DFT results

ZrTa₂Si in #63 / r²SCAN / mean Bader basin volume (Zr): 15.0 Å³ / mean Bader basin volume (Ta): 19.3 Å³ / mean Bader basin volume (Si): 19.1 Å³
Zr₃Zn₃N in #227, (1 1 1) slab, outermost layer Zn₃N, subsurface Zn / r²SCAN / work function: 4.4 eV
In₂S₃ (indium(III) sulfide) in #70 / r²SCAN / bulk modulus: 51 GPa [measured: In2S3 (I41/amd): bulk modulus 63 GPa (powder, high-pressure X-ray diffraction)]
Pb₂AsAt in #166 / HSE / computed band gap: 0.0 eV
Ca₅P₈ in #12 / DFT-LDA / mean electron mass: 0.48 electron masses
zircon-type hafnium silicate, pair made of oxygen-site fluorine and a missing hafnium atom (F_O–v_Hf) / HSE (remark: the host may rearrange around F_O–v_Hf(+2); a lower state of F_O–v_Hf(+2) may be missing) / net spin moment (charge +2): 1 μB
SrPbLaTaO₆ in #8 / HSE / energy of formation: -2.8 eV per atom
IrS2 in Pnma, at 600 K / r²SCAN / median speed (heat carriers along the worst direction): 2.2 km/s / median lifetime (heat carriers along the worst direction): 24 ps
GdNiGeSi in Cmcm / r²SCAN / mean Bader basin volume (Gd): 17.1 Å³ / mean Bader basin volume (Ni): 14.7 Å³ / mean Bader basin volume (Ge): 21.9 Å³ / mean Bader basin volume (Si): 14.4 Å³
Ba2ZnSnS5 in Cmc21 / r2SCAN+rVV10 / computed least direct gap with spin-orbit coupling: 0.90 eV
BaTm6Ge7O24 in P21/m / r²SCAN / mean electron mass: 0.45 electron masses
Ag₂O (silver(I) oxide) in #136 / DFT-LDA / energy of formation: -0.1 eV per atom [measured: Ag2O (phase not stated): formation enthalpy -31 kJ/mol (from decomposition to the elements)]
Cu (001) deposited on VB (101) (CrB type) / r2SCAN+rVV10 / work of separation: 3.43 J/m² / work of adhesion (at most twice the metal's surface energy): 3.43 J/m² / contact angle: 46 degrees / spacing: 1.41 Å
Cs₃MoS₃ in #12 / r2SCAN+rVV10 / electron mass (at 4° from c): 2.0 m_e / electron mass (along b): 2.2 m_e / electron mass (at 4° from the normal to the bc plane): 3.4 m_e
NiSnTaO₆ in #102 / r2SCAN+U / Curie temperature: 71 K / mean field temperature: 98 K / Curie Weiss temperature: 98 K / magnon bandwidth: 96 meV / spin wave stiffness: 222 meV Å² / exchange stiffness: 0.88 pJ/m
Fd-3m MgSc2S4(100) on I-43d Sc4C3(100) / r2SCAN+rVV10 / shortest distance across: 2.14 Å